Measurements on Fe3Ga (Pm-3m) find a = 3.701 Å (diffraction). DFT (PBEsol) gives L12 Fe3Ga a unit-cell parameter a of 3.599 Å.
DD-RSH-CAM gives a cobalt-on-copper substitution (CoCu) in delafossite LaCuO2 a donor level (+/0) above E_v of 2.42 eV, a donor ionization energy (+/0) of 2.35 eV, a transition level (0/2−) above E_v of 4.50 eV, a transition level (0/2−) below E_c of 0.27 eV, a triple acceptor level (2−/3−) above E_v of 4.69 eV and a triple acceptor level (2−/3−) below E_c of 0.07 eV.
DFT (r2SCAN) predicts that RbKGe2H6 (Pm) has a hole effective mass m_h* harmonically averaged over directions of 1.127 m_e, a Hill shear modulus of 7.48 GPa, a polycrystalline Young's modulus (Hill) of 18.66 GPa, a mixing enthalpy with respect to P21/m KGeH3 and P21/m RbGeH3 of 2.270 meV atom⁻¹, a Poisson's ratio ν_H in the Hill approximation of 0.247 and a speed of sound (longitudinal, polycrystalline) of 2.950 km s⁻¹.
r2SCAN+rVV10 predicts that a Nb2C(201)/Ba3P4(010) stack has a minimum atom–atom distance between film and substrate of 2.34 Å and an interface dipole barrier of 1.36 eV.
GW (G₀W₀@r2SCAN) predicts that Na3HF2 (Immm) (+0.8% uniaxial strain along [001]) has a calculated VBM–CBM gap of 8.4 eV.
DFT (r2SCAN) gives SrMnGe (P4/nmm) a net spin moment of 1.0 μB/atom.
Experimentally, CrO3 (Ama2) has a formation enthalpy of -589.5 kJ/mol (298.15 K). r2SCAN+rVV10 predicts that CrO3 (Pnma) has a formation energy of -1.6 eV/atom.
r2SCAN+rVV10 gives a Ta2N(10-10)/tetragonal HfO2(001) stack (remark: this method failed a lab check: work of separation) a work of separation W_sep of 3.26 J/m^2.
DFT (r2SCAN) predicts that orthorhombic Sr-Zn-Ga-Sn compound SrZnGa2Sn (Imm2) has a L* (CIELAB colour) of 79, a CIELAB a* (+ red, − green) of 4, a CIE b* of -4 and a chroma in the CIE L*a*b* colour space of 6.
DD-RSH-CAM gives O vacancy in K6Si2O7 (P21/c) (site 4e at 0.43 0.66 0.63) (remark: further charges may be stable) a transition level (2+/0) above E_v of 5.04 eV and a transition level (2+/0) below E_c of 2.89 eV.
DFT (r2SCAN) predicts that orthorhombic Hf2O(PO4)2 (Cmce) has a density ρ of 5.52 g/cm3, an energy relative to competing phases of 6 meV atom⁻¹ and a cohesive energy (E_coh) of 6.58 eV/atom.
r2SCAN+U predicts that monoclinic MnSe2O5 (C2/c) has a largest local spin moment inside an integration sphere of 4.26 Bohr magnetons.
DFT (r2SCAN) predicts that Pt3Ag5 (Cmmm) has a mean atomic volume of 16 Å^3/atom.
DFT (r2SCAN) predicts that the (001) surface of YIrSi3 (I4mm) (ending in half a plane of Y over Si and, on the other side, ending in half a plane of Y over Ir) has a mean E_surf of 1.93 J/m^2 and an average of the principal surface stresses (mean of both faces, tension positive) of 1.0 N/m.
DFT (r2SCAN) gives hexagonal TiIrGe (titanium iridium germanide) (P-62c) a ρλ product along the least favorable axis of 50.2 ×10⁻¹⁶ Ω m².
PBEsol+DMFT predicts that tetragonal Cs2MnF4 (cesium manganese fluoride) (I4/mmm) (remark: not the ground state) has a largest paramagnetic-state d-shell local moment at long times of 4.918 Bohr magnetons and a max. instantaneous d moment of 4.926 Bohr magnetons.